1. Cs₂AgGeCl₅ (Ima2): r²SCAN DOS effective mass of electrons mde 1.68 m_e, electron effective mass in the lightest direction 0.48 m_e, largest principal value of the conduction-band effective mass tensor 1.55 m_e, energy separation to the next conduction band at the CBM 0.04 eV, hole DOS mass 6.78 m_e, mh* along the lightest direction 1.26 m_e
2. wurtzite GaN (P63mc): GGA-PBE volume per atom 12 A^3/atom; vs observed: volume 11.52 Å³/atom (diffraction)
3. TaSiC₂ (P4̄m2): GGA-PBEsol wavenumber of the lowest-lying optical phonon at the Brillouin zone centre (negative if imaginary) 186.4 cm⁻¹
4. LiRhSn (P4/nmm): the learned potential PET-MAD, at its own relaxed structure and not DFT's volume V from ML-potential-only geometry optimization 19.91 A^3/atom, formation energy E_f from a purely MLIP-based relaxation -0.173 eV atom⁻¹, distance to the convex hull for the structure optimised solely with a machine-learnt potential 364 meV atom⁻¹
5. BaHgSe2 (Pnma): r2SCAN+rVV10, averaged at 300 K mean hole effective mass mh* 0.50 m_e
6. Na2PdCuH6 (Fm-3m): r²SCAN ρ_calc 4.18 g/cm³, cohesive energy of the solid 2.61 eV atom⁻¹, N(EF) 0.119 per eV per atom
7. YZnGe (P6₃/mmc): r²SCAN magnetization M 0.0 μB/atom
8. Rb₂As₃ (Fmmm): r²SCAN ρ_calc 3.67 g/cm³, ΔE vs. competing phases -28 meV atom⁻¹, cohesive energy of the solid 2.57 eV atom⁻¹